Simulation summary

According to PBE+D3(BJ), cubic HgF2 (space group Fm-3m, No. 225) (-2.4% uniaxial strain along [111], other dimensions held) has an energy relative to the unstrained cell of 3.322 meV/atom and a uniaxial stress, positive in tension of -3.280 GPa.
As measured, ZnLiN (F-43m) at ambient pressure has a = 4.9 Å. As measured, ZnLiN (antifluorite type, F-43m) at ambient pressure has a density of 4.61 g/cm³. According to DFT (PBEsol), half-Heusler ZnLiN (at 5 GPa) has a lattice constant a of 4.794 Å, a density of 5.205 g/cm³, a mean distance to the nearest neighbour of 2.076 Å, a shortest distance from Li to its first shell of neighbours of 2.076 Å, a longest distance from Li to its first shell of neighbours of 2.076 Å and a change in volume of -3.231 %.